Simulation summary

When GdF₃ (gadolinium fluoride) (space group P6₃/mmc) is calculated with HSE, the net magnetic moment is 1.75 μB/atom. Experiment gives GdF3 (Pnma) a saturation moment per atom of 1.75 μB (powder, 2 K, VSM magnetometry).
When ZnIr₂Rh₆ (space group C2/m) is calculated with r²SCAN, the mean interband ε2 from 800 to 2500 nm is 120.